Within r2SCAN+rVV10, Ca5 Sr4 (P3̄m1, #164) is found to have a largest atomic moment of 0.08 μB, a magnetisation of 0.03 T and a size of the spin polarisation at Fermi level of 23 %.
Within GGA-PBE, Al1 Co4 Sn1 Zr2 (P4/mmm, #123) is found to have a largest atomic moment of 0.87 μB, a magnetisation of 0.30 T, a size of the spin polarisation at Fermi level of 100 % and a lead of parallel spins over the best other order of 15 meV per magnetic atom.
Within r2SCAN+U+rVV10, ferrous chloride (FeCl₂) (Pnnm, #58) is found to have a largest atomic moment of 3.59 μB, a magnetisation of 0.00 T and a lead of parallel spins over the best other order of -33 meV per magnetic atom. As measured, FeCl2 (phase not stated) has a saturation magnetisation of 0.758 T (single crystal, along c, 1.3 K, field-induced saturation of a metamagnet). As measured, FeCl2 (rhombohedral, R-3m) has an ordered moment of 4.5 μB (for Fe, neutron diffraction).
Within r2SCAN+U, Co1 O8 Rb1 S2 (P1̄, #2) is found to have a largest atomic moment of 3.05 μB, a magnetisation of 0.00 T and a lead of parallel spins over the best other order of -8 meV per magnetic atom.
Ni2 O6 Ru1 Sc1 (R3, #146) was studied in r2SCAN+U, where its largest atomic moment equals 1.65 μB and its magnetisation equals 0.11 T.
Within r2SCAN+U, CrSb3O6 (C2) (remark: the magnetic order is undecided) is found to have a largest atomic moment of 2.46 μB, a magnetisation of 0.00 T and a lead of parallel spins over the best other order of -1 meV per magnetic atom.
Within r2SCAN+U, Cu1 F6 Mn1 (P1̄, #2) is found to have a largest atomic moment of 2.55 μB.
B4 Co4 Gd1 Y1 (P4/mmm, #123) was studied in r²SCAN, where its largest atomic moment equals 7.04 μB, its magnetisation equals 0.00 T, its size of the spin polarisation at Fermi level equals 0.0 % and its lead of parallel spins over the best other order equals 0.0 meV per magnetic atom.
Within r2SCAN+U, Al1 Fe1 La2 O6 (P2₁/c, #14) is found to have a largest atomic moment of 3.92 μB, a magnetisation of 0.00 T and a lead of parallel spins over the best other order of -177 meV per magnetic atom.
Within r2SCAN+U, Cl1 F2 Mo1 (Cc, #9) is found to have a largest atomic moment of 1.75 μB, a magnetisation of 0.00 T and a lead of parallel spins over the best other order of -19 meV per magnetic atom.
Within r²SCAN, zinc ferrite (ZnFe₂O₄) (R3m, #160) is found to have a largest atomic moment of 3.86 μB, a magnetisation of 0.79 T and a lead of parallel spins over the best other order of -191 meV per magnetic atom. As measured, ZnFe2O4 (Fd-3m) has an ordered moment of 3 μB (single crystal, for Fe, 6 K, single-crystal neutron diffraction). As measured, ZnFe2O4 (spinel, Fd-3m) has a saturation magnetisation of 0.088 T (film, nanostructure, sputtered, annealed 500 C in air, nanocrystalline, residual cation disorder, field in plane).
Within r2SCAN+U, Fe1 O6 V3 (R3, #146) is found to have a largest atomic moment of 3.84 μB, a magnetisation of 0.11 T and a lead of parallel spins over the best other order of -117 meV per magnetic atom.
Within r2SCAN+rVV10, Li1 Mn1 Na1 Se2 (P3m1, #156) is found to have a largest atomic moment of 4.22 μB, a magnetisation of 0.00 T and a lead of parallel spins over the best other order of -73 meV per magnetic atom.
As4 Ca2 Fe1 Mg3 (P3m1, #156) was studied in r²SCAN, where its largest atomic moment equals 3.26 μB, its magnetisation equals 0.00 T and its lead of parallel spins over the best other order equals -111.8 meV per magnetic atom.
Within r²SCAN, As1 O5 Ru1 (P4/n, #85) is found to have a largest atomic moment of 1.17 μB, a magnetisation of 0.00 T and a lead of parallel spins over the best other order of -244.7 meV per magnetic atom.
C1 O1 V2 (R3̄m, #166) was studied in r²SCAN, where its largest atomic moment equals 0.84 μB, its magnetisation equals 0.00 T, its size of the spin polarisation at Fermi level equals 0.0 % and its lead of parallel spins over the best other order equals -28 meV per magnetic atom.
Br2 Cu1 O2 Sr2 (I4/mmm, #139) was studied in r2SCAN+rVV10, where its largest atomic moment equals 0.50 μB, its magnetisation equals 0.00 T and its lead of parallel spins over the best other order equals -79 meV per magnetic atom.
manganese orthovanadate (Mn₃V₂O₈) (C2/m, #12) was studied in r2SCAN+U, where its largest atomic moment equals 4.13 μB, its magnetisation equals 1.24 T and its lead of parallel spins over the best other order equals 8 meV per magnetic atom. Measurements on Mn3V2O8 (Cmce) find an ordered moment of 4 μB (for Mn, 3.04 K, neutron powder diffraction).
Ca1 Mn4 O12 Zn3 (Im3̄, #204) was studied in GGA-PBE, where its largest atomic moment equals 2.31 μB, its magnetisation equals 0.00 T and its lead of parallel spins over the best other order equals -31 meV per magnetic atom.
Mg3 N1 Si1 (Pm3̄m, #221) was studied in r2SCAN+rVV10, where its largest atomic moment equals 0.29 μB, its magnetisation equals 0.09 T, its size of the spin polarisation at Fermi level equals 26 % and its lead of parallel spins over the best other order equals 5 meV per magnetic atom.
Within GGA-PBE, Ga1 Mn3 Rh3 Si2 (P6̄2m, #189) is found to have a largest atomic moment of 3.50 μB, a magnetisation of 1.02 T, a size of the spin polarisation at Fermi level of 4 % and a lead of parallel spins over the best other order of 0.0 meV per magnetic atom.
Cl6 Co1 Ru1 (C2, #5) was studied in r2SCAN+U (remark: the magnetic order is undecided), where its largest atomic moment equals 2.65 μB, its magnetisation equals 0.06 T and its lead of parallel spins over the best other order equals -9 meV per magnetic atom.
Within r²SCAN, Br1 Cl1 Eu2 F2 (P4/nmm, #129) (remark: the magnetic order is undecided) is found to have a largest atomic moment of 6.77 μB, a magnetisation of 0.00 T and a lead of parallel spins over the best other order of 0.0 meV per magnetic atom.
Within GGA-PBE, Eu1 F6 Gd1 Rb1 (P3̄, #147) is found to have a largest atomic moment of 6.63 μB and a magnetisation of 0.00 T.
Co1 Ru2 Sn1 (Fm3̄m, #225) was studied in r²SCAN, where its largest atomic moment equals 2.42 μB, its magnetisation equals 0.78 T, its size of the spin polarisation at Fermi level equals 59 % and its lead of parallel spins over the best other order equals 57 meV per magnetic atom.
B2 Mg1 Mn2 (P4/mbm, #127) was studied in r²SCAN, where its largest atomic moment equals 3.03 μB, its magnetisation equals 1.31 T, its size of the spin polarisation at Fermi level equals 1 % and its lead of parallel spins over the best other order equals 49 meV per magnetic atom.
Yb3LuPd4 (Im-3m) was studied in r²SCAN (remark: the magnetic order is undecided), where its largest atomic moment equals 0.33 μB, its magnetisation equals 0.03 T, its size of the spin polarisation at Fermi level equals 28 % and its lead of parallel spins over the best other order equals 0.0 meV per magnetic atom.
Na6Ru3O10 (C2) was studied in r²SCAN, where its largest atomic moment equals 1.42 μB, its magnetisation equals 0.00 T and its lead of parallel spins over the best other order equals -60.7 meV per magnetic atom.
Pd6 Pt3 V1 (Pm, #6) was studied in r²SCAN, where its largest atomic moment equals 1.10 μB, its magnetisation equals 0.01 T, its size of the spin polarisation at Fermi level equals 26 % and its lead of parallel spins over the best other order equals 7.9 meV per magnetic atom.
Within r2SCAN+U+rVV10, Fe2OCl4 (Cmc21) is found to have a largest atomic moment of 3.58 μB, a magnetisation of 0.00 T and a lead of parallel spins over the best other order of -192 meV per magnetic atom.
SrMn2N2 (P-3m1) was studied in r2SCAN+rVV10, where its largest atomic moment equals 3.42 μB, its magnetisation equals 0.00 T and its lead of parallel spins over the best other order equals -629 meV per magnetic atom.
MoF3 (Pm-3m) was studied in r2SCAN+U, where its largest atomic moment equals 1.74 μB, its magnetisation equals 0.00 T and its lead of parallel spins over the best other order equals -91 meV per magnetic atom. In the lab, MoF3 (rhombohedral VF3 type, R-3c) shows an ordered moment of 3 μB (for Mo, approximate, neutron diffraction).